First-principles data

compound & space group & functional & volume [Å3/atom] & experiment \\
\hline
Pt2Se3Te & P3m1, no. 156 & r2SCAN+D3(BJ) & 22 & - \\
manganese(II) phosphide & C2/m, no. 12 & r²SCAN & 14 & - \\
MgZrZn & P4/nmm & r²SCAN & 20 & - \\
CaMg14CrO16 & Pmmm, no. 47 & r2SCAN+U & 10 & - \\
ilmenite-type ZnMnO3 & - & HSE & 10 & - \\
CsCl-type rhodium aluminide & - & DFT-LDA & 13 & - \\
U2PN2 & I4/mmm, no. 139 & r²SCAN & 17 & - \\
YbPd & Pnma & r²SCAN & 22 & YbPd (Pm-3m): volume 20.35 Å³/atom (diffraction) \\
Sm2ThS5 & Pnma & r²SCAN & 23 & - \\
Cu3AlGa2O6 & C2/m, no. 12 & HSE & 11 & - \\
K3CeBi2Te6 & C2/m, no. 12 & r2SCAN+rVV10 & 37 & - \\
CsRu(AsO4)2 & P-3 & r²SCAN & 17 & - \\